BaSrLaAlO5 (space group Pbcm) was studied in an estimate of Ce³⁺'s light (PBEsol ΔSCF and a learned potential's force constants), where its estimated Stokes shift of the Ce³⁺ emission equals 0.27 eV and its estimated bandwidth of each component of the Ce³⁺ emission doublet at 300 K equals 214 meV. NaBaGaS3 (space group Pnma, #62) was studied in an estimate of Ce³⁺'s light (PBEsol ΔSCF and a learned potential's force constants), where its estimated Stokes shift of the Ce³⁺ emission equals 0.39 eV and its estimated bandwidth of each component of the Ce³⁺ emission doublet at 300 K equals 243 meV.